Simulation summary

- ScAgCuMg [F-43m]: SevenNet-l3i5 (machine-learned potential) formation energy -0.23 eV atom⁻¹
- Y2MgZn2 [P4/mbm]: r2SCAN 450 nm reflectance 61 %, 550 nm reflectance 54 %, 633 nm reflectance 53 %, 650 nm reflectance 53 %
- NaLiGe [R-3m]: r2SCAN+rVV10 elongation ratio of the Wulff shape 1, equilibrium morphology flatness 1.62, relative area of the most exposed facet family in the Wulff construction 47 %, mean specific surface energy of the Wulff polyhedron 0.39 J m-2, formation energy E_f of 5 nm NPs -0.188 eV atom⁻¹, sphericity (Wulff construction) 0.83
- KCdCrBr6 [P312], under biaxial strain of -1% in the (0001) plane: PBEsol theoretical bandgap 1.65 eV
- Zr2C [C2/m], Cl substituting for C, 1 in 12: HSE06 N(E) within ~0.4 eV of EF 0.503 states/eV per atom
- Mg2ZnS3 [Cc]: r2SCAN ⟨q_Bader⟩(Mg) 1.67 e, ⟨q_Bader⟩(Zn) 0.97 e, ⟨q_Bader⟩(S) -1.44 e
- Pd2AgBi2 [Immm]: r2SCAN average Bader volume per Pd atom 18.7 Å³, average Bader volume per Ag atom 18.6 Å³, average Bader volume per Bi atom 24.6 Å³
- Ag2Ga2TeSe3(001) slab [C2], terminated by Ag over Te, from the bulk band edges: r2SCAN+rVV10 surface electron affinity (EA) 4.45 eV
- C3H2KN5O5 [P21/c]: r2SCAN+rVV10 cell volume per atom 11.1 Å^3/atom; vs measured: volume = 11.49 Å³/atom (173 K, diffraction)
- PtNi2Co3 [P4/mmm]: r2SCAN total magnetic moment per atom 1.26 μ_B/atom
- Co4PdRu3 [P-6m2]: MACE-MPA-0 (machine-learned potential) (remark: not the ground state; without LO-TO splitting) highest optical phonon frequency at Γ 219 cm^-1
- LiBaBS3 [P21/c], 300 K: r2SCAN κph 0.79 W/(m·K), isotope-pure lattice thermal conductivity (LTC) 0.80 W/(m·K), lattice thermal conductivity at a grain size of 100 nm 0.67 W/(m·K), thermal diffusivity due to phonons 0.49 mm²/s, constant-volume heat capacity 1.59 MJ/(m³ K), specific-heat-weighted anharmonic phonon linewidth in percent of frequency 6.3
- MnCo3Si4(21-31) slab [R3]: r2SCAN surface energy 2.18 J m-2
- Ba2PdZnAl6 [R-3m]: r2SCAN ⟨q_Bader⟩(Ba) 1.18 e, ⟨q_Bader⟩(Pd) -3.59 e, ⟨q_Bader⟩(Zn) -0.89 e, ⟨q_Bader⟩(Al) 0.36 e
- Sr2YMn2AlO7 [Ima2]: r2SCAN+U cell volume per atom 13.8 Å^3/atom
- α-KGdW2O8: r2SCAN hole effective mass along the b axis 3.1 mₑ, effective mass of holes at 2° to the bc-plane normal 3.5 mₑ, hole effective mass mh* at 2° from [001] 6.9 mₑ